Simulation summary

With PBEsol, we obtain for Cd3Zn3S2Se4 (Pm, no. 6) (biaxial ε_∥ = -0.8%, (001) plane) a calculated smallest direct gap of 0.650 eV.

With DD-RSH-CAM, we obtain for ordered AlAs0.8Sb0.2 (I-4m2, no. 119) a calculated smallest direct gap of 1.911 eV.

With HSE06+D3, we obtain for C5FeO5 (C2/c, no. 15) ((001) in-plane biaxial strain of +2%, no out-of-plane cell relaxation) a calculated smallest direct gap of 4.962 eV, an energy relative to the unstrained cell of 0.106 meV/atom and a mean in-plane stress, positive in tension of 0.338 GPa.

Calculations on In3P2As (Pmn21) with SOGGA11-X yield a calculated smallest direct gap of 2.576 eV.

Calculations on In4SeS3 (Cm) (+1% biaxial strain in the (100) plane, other dimensions held) with r2SCAN50 yield a calculated smallest direct gap of 3.509 eV.

With r2SCAN, we obtain for ordered Mg0.2Cd0.4Hg0.4S (R3m, no. 160) (external pressure of 4 GPa) a calculated smallest direct gap of 0.918 eV.

Calculations on HgMg2SSe2 (P3m1, no. 156) with HSE06 yield a calculated smallest direct gap of 1.509 eV and a hole mass (harmonic mean over directions) of 0.340 m_e.

Calculations on ordered Sr0.5Ca0.5O2 (C2, no. 5) ((001) in-plane biaxial strain of +3%, no out-of-plane cell relaxation) with HSE06 yield a calculated smallest direct gap of 5.427 eV, an energy relative to the unstrained cell of 13.54 meV/atom and a mean in-plane stress, positive in tension of 5.134 GPa.

With vdW-DF-C09, we obtain for GaAlB3N5 (R3m, no. 160) (external pressure of 10 GPa) a calculated smallest direct gap of 3.655 eV.

Calculations on Cu2BiAlSe4 (I-42m, no. 121) with PBE0 yield a calculated smallest direct gap of 2.163 eV and a median energy of the optical transitions of 5.736 eV.

Calculations on Ba3Ti2O7 (Imm2, no. 44) with r2SCAN yield a calculated smallest direct gap of 2.649 eV.

As measured, bulk Ga2SeTe2 (defect zincblende with ordered vacancy planes, F-43m) has a band gap of 1.22 eV (optical transmission and reflectance). With HISS, we obtain for the Ga2SeTe2 (010) surface (Cc, no. 9) (slab thickness = 14.0 Å) a calculated smallest direct gap of 1.702 eV.

With HSE12+SOC, we obtain for the Rb2MgClBr3 (100) surface (Immm, no. 71) (slab thickness = 7.5 Å) a calculated smallest direct gap of 5.032 eV.

When bulk MoTe2 (P63/mmc) is measured, the smallest direct gap is 1.06 eV (spectroscopic ellipsometry). Calculations on an isolated sheet of MoTe2 (P-6m2, no. 187) (4-layer) with PBEsol yield a calculated smallest direct gap of 1.053 eV.

With PBEsol, we obtain for KScO2 (P6_3/mmc, no. 194) (in the KLuO2 lattice) a calculated smallest direct gap of 3.981 eV.

With TPSSh, we obtain for ordered K0.5Rb0.5TlO (Cm, no. 8) (biaxial ε_∥ = -1.6%, (010) plane) a calculated smallest direct gap of 2.414 eV.